Simulation summary

## CsAcMo2O8 (cesium actinium molybdenum oxide) (P-3m1)
HSE06 hybrid DFT results
calculated lowest direct bandgap: 5.84 eV
calculated band gap including spin-orbit coupling: 5.76 eV
calculated smallest direct gap including spin–orbit coupling (SOC): 5.76 eV

## M'-DyTaO4
HSE06 hybrid DFT results
remark: 4f levels left out
calculated lowest direct bandgap: 6.12 eV
calculated band gap including spin-orbit coupling: 5.63 eV
calculated smallest direct gap including spin–orbit coupling (SOC): 6.07 eV

## CuPt2O3 (copper platinum oxide) (Cccm)
HSE06 hybrid DFT results
calculated lowest direct bandgap: 2.40 eV
calculated band gap including spin-orbit coupling: 2.00 eV

## InSbSe (Cm)
HSE06 hybrid DFT results
calculated lowest direct bandgap: 1.95 eV
calculated band gap including spin-orbit coupling: 1.44 eV
calculated smallest direct gap including spin–orbit coupling (SOC): 1.84 eV

## Cs2AgPmCl6 (cesium silver promethium chloride) (Fm-3m)
HSE06 hybrid DFT results
remark: 4f levels left out
calculated lowest direct bandgap: 5.38 eV

## K2AtBr (R-3m)
HSE06 hybrid DFT results
calculated lowest direct bandgap: 4.06 eV
calculated band gap including spin-orbit coupling: 3.15 eV
calculated smallest direct gap including spin–orbit coupling (SOC): 3.15 eV

## Ba2MgIrO6 (barium magnesium iridium oxide) (Fm-3m)
HSE06 hybrid DFT results
calculated lowest direct bandgap: 1.76 eV

## ZrSnSe4 (zirconium tin selenide) (Imm2)
HSE06 hybrid DFT results
calculated lowest direct bandgap: 1.25 eV

## Rb3AcU2Te6 (rubidium actinium uranium telluride) (C2/m)
r²SCAN+rVV10 results
calculated lowest direct bandgap: 0.47 eV

## Y2ZnS4 (Pnma)
HSE06 hybrid DFT results
calculated lowest direct bandgap: 3.38 eV
calculated band gap including spin-orbit coupling: 3.36 eV

## YIr2O6 (yttrium iridium oxide) (P-31m)
HSE06 hybrid DFT results
calculated lowest direct bandgap: 0.89 eV

## W2MoTe2Se4 (P3m1)
r²SCAN+rVV10 results
calculated lowest direct bandgap: 0.55 eV
calculated band gap including spin-orbit coupling: 0.32 eV

## YCrO4 (yttrium chromium oxide) (I4_122)
HSE06 hybrid DFT results
calculated lowest direct bandgap: 2.30 eV

## tetragonal rutile SnO2
HSE06 hybrid DFT results
calculated lowest direct bandgap: 2.92 eV
expt.: band gap = 3.6 eV (300 K, optical)

## Li6CaCeO6 (P-31c)
r2SCAN meta-GGA results
calculated lowest direct bandgap: 2.79 eV

## KTlPaBr6 (P-31c)
r²SCAN+rVV10 results
calculated lowest direct bandgap: 1.23 eV
calculated band gap including spin-orbit coupling: 0.94 eV

## monoclinic WO3 (P21/c)
vdW-DF3-opt2 results
calculated lowest direct bandgap: 1.76 eV
expt.: smallest direct gap = 3.5 eV (direct optical gap, photoelectrochemical)

## LiCuPaTe3 (Cmcm)
HSE06 hybrid DFT results
calculated lowest direct bandgap: 0.91 eV

## BaZnPtTe3 (barium zinc platinum telluride) (Pnma)
r2SCAN meta-GGA results
calculated lowest direct bandgap: 1.45 eV

## CsErGeSe3 (P2_1/m)
HSE06 hybrid DFT results
remark: 4f levels left out
calculated lowest direct bandgap: 1.61 eV

## Cs2Li2CdCl6 (cesium lithium cadmium chloride) (C2/m)
HSE06 hybrid DFT results
calculated lowest direct bandgap: 5.27 eV
calculated band gap including spin-orbit coupling: 5.27 eV

## Sr3BiMnO6 (P21/c)
HSE06 hybrid DFT results
calculated lowest direct bandgap: 3.09 eV
calculated band gap including spin-orbit coupling: 2.87 eV

## DyWO4 (P2/c)
HSE06+D3 results
remark: 4f levels left out
calculated lowest direct bandgap: 1.71 eV
calculated band gap including spin-orbit coupling: 1.48 eV

## Ba2MgTe3 (barium magnesium telluride) (Pnma)
r²SCAN+rVV10 results
calculated lowest direct bandgap: 1.88 eV
calculated band gap including spin-orbit coupling: 1.65 eV